At the an optimally tuned hybrid with spin-orbit coupling level, matlockite-type lead bromofluoride shows a calculated band gap of 3.93 eV.

According to PBEsol, perovskite KMgF3 (Pm-3m) has a volume of 12.7 Å³/atom. Experiment gives it a volume of 12.70 Å³/atom (diffraction).

According to r2SCAN+rVV10, Eu2MgPBr3 (P-3m1) (remark: the magnetic order is undecided) has a net moment of 0.00 μB/atom.

According to PBE, gersdorffite-P213 (nickel sulfarsenide) has a density of 5.93 g/cm³, an energy above competing phases of -34 meV/atom, a cohesive energy of 3.93 eV/atom and a states at Fermi level of 0.56 per eV per atom. As measured, it has a density of 5.9 g/cm³ (gersdorffite, average for mineral).

At the r2SCAN+U level, tetragonal Sr2CuTiO5 (P4mm) shows a density of 5.11 g/cm³ and an energy above competing phases of 66 meV/atom.

At the r2SCAN level, orthorhombic MgNiSn (Pnma) shows an energy of formation of -0.22 eV/atom.

At the AM05 level, fluorite-type CoSi2 (Fm-3m) (at 4 GPa) shows a density of states within about 0.2 eV of the Fermi level of 0.329 states/eV per atom, a mean Fermi velocity of 7.669 10⁵ m/s, a Drude plasma energy (mean over directions) of 6.561 eV and a resistivity times mean free path, ρλ (mean over directions) of 9.078 10⁻¹⁶ Ω m². Experimentally, CoSi2 (Fm-3m) at ambient pressure has a plasma energy of 5.8 eV (optical).

According to r2SCAN+U+rVV10, orthorhombic RbNiMoCl6 (P2221) has a largest atomic moment of 2.07 μB, a magnetisation of 0.00 T and a lead of parallel spins over the best other order of -108 meV per magnetic atom.

According to HSE06, K2AlH5 (P4/mmm) has a calculated band gap of 3.28 eV.

At the r2SCAN level, strained Si(111) (−3%) functionalized with ⅔ monolayer of H and ⅓ monolayer of I shows an electron affinity of 4.42 eV.

At the PET-OMAD-S (machine-learned potential) level, chalcopyrite ZGP shows an elastic constant C44 of 60.22 GPa, a Poisson's ratio (Hill average) of 0.255, a longitudinal speed of sound in a polycrystal of 5.824 km/s, a transverse speed of sound in a polycrystal of 3.340 km/s and an elastic Debye temperature of 409.0 K. Experiment gives it a Debye temperature of 428 K (chalcopyrite, calorimetric, 0 K value, low-temperature specific heat).

According to r2SCAN, tetragonal MgPt2Au (P4/nmm) has an energy of formation of -0.45 eV/atom.

According to r2SCAN, Cs2W2O7 (P-3m1) has a static permittivity of 5.1.

According to PBEsol, Zn2SeS (P3m1) (-2% uniaxial strain along [11-20]) has a static permittivity of 9.4.

At the r2SCAN level, tetragonal lithium tetrahydroberyllate (I-4) shows an electronic permittivity of 2.84, a lowest optical vibration at Γ of 279 cm⁻¹, a highest vibration at Γ, with the longitudinal shift of 1739 cm⁻¹ and a mean frequency of the polar vibrations of 458 cm⁻¹.

According to r2SCAN+rVV10, BaU2O7 (I4/mmm) has a density of 8.35 g/cm³, an energy above competing phases of 136 meV/atom and a cohesive energy of 6.69 eV/atom.

According to HSE06, orthorhombic K2SiAs2 (Ibam) has a calculated band gap of 1.70 eV.

According to PBEsol, orthorhombic OsPdAs4 (Fdd2) has a density of 9.32 g/cm³.

At the HSE06@PBE level, Mg6Sb3As (R-3m) (at 3 GPa) shows a calculated band gap of 0.72 eV.

According to PBEsol, Zn2HgSSe2 (I-4m2) has a lowest optical phonon at the zone centre (negative if imaginary) of 29.38 cm⁻¹, a mean lattice thermal conductivity at 300 K of 1.800 W/(m K), a lattice thermal conductivity across the c axis at 300 K of 2.252 W/(m K) and a mean lattice thermal conductivity at 300 K with a single isotope of each element of 1.826 W/(m K).

At the r2SCAN+U level, rhombohedral Ac2MnPdO6 (R-3) shows a magnetisation of 0.00 T.

According to r2SCAN, L10 MnIr has a largest atomic moment of 3.42 μB, a magnetisation of 0.00 T, a size of the spin polarisation at Fermi level of 0.0 % and a lead of parallel spins over the best other order of -184.6 meV per magnetic atom.

At the PET-OMat-S (machine-learned potential) level, aluminum nitride shows a volume of 10.6 Å³/atom. In the lab, it shows a volume of 10.43 Å³/atom (diffraction).

At the PBEsol level, cubic perovskite CsHgF3 (Pm-3m) (remark: doubtful) shows a hole mass (harmonic mean over directions) of 0.847 m_e.

At the r2SCAN+rVV10 level, trigonal Sr5Bi2Te2S6 (P-3m1) shows an energy of formation of -1.76 eV/atom.

According to HSE06, cubic Nb3As2Se5 (I-43m) has a calculated least direct gap of 1.68 eV, a density of 7.29 g/cm³ and an energy above competing phases of 60 meV/atom.

At the MEAM (force field) level, rocksalt niobium monocarbide (Fm-3m) (+2.4% uniaxial strain along [110]) shows an energy relative to the unstrained cell of 8.926 meV/atom and a uniaxial stress, positive in tension of 9.970 GPa.

At the r2SCAN level, tetragonal RbTcF8 (I4mm) shows a volume of 15.1 Å³/atom.

At the r2SCAN level, monoclinic BaSiB2O6 (P21/c) shows an energy of formation of -2.88 eV/atom.

At the GFN1-xTB (tight binding) level, GeSi7 (Amm2) (+1% uniaxial strain along [001], other dimensions held) shows a lowest optical phonon at the zone centre (negative if imaginary) of 78.25 cm⁻¹.

At the WC level, Mg2Si (Fm-3m) (+1.6% uniaxial strain along [111], other dimensions held) shows an energy relative to the unstrained cell of 1.889 meV/atom and a uniaxial stress, positive in tension of 1.776 GPa.

At the PBEsol+DMFT at 600 K, paramagnetic level, cubic potassium cobalt trifluoride (double counting: following, kelvin: 600) shows a gap of the paramagnet by DMFT of 6.2 eV, a paramagnet's largest lasting local moment along one axis by DMFT of 2.9 μB and a largest instantaneous local moment along one axis by DMFT of 2.93 μB.